* ZnWO4 (space group P2/c): a learned potential, at 300 K with vibrations, on a structure that the potential relaxed and DFT didn't volume at 300 K with vibrations by a learned potential 11.02 Å³ per atom [experiment: volume 11.07 Å³/atom (293 K, diffraction)]